Laboratory data

Researchers measured YS (NaCl type, Fm-3m, Z = 4, at 1:1 composition, vacancies on both sublattices) and found that its unit-cell volume is 164 Å³.
Researchers measured YPt3 (Pm-3m, 4 atoms per cell, X-ray diffraction) and found that its unit-cell volume is 67 Å³.
When LaBr2 (P63/mmc, Z = 2) is measured, the unit-cell volume is 202 Å³.
When NdBrH2 (R-3m, hexagonal axes, Z = 6) is measured, the unit-cell volume is 417 Å³.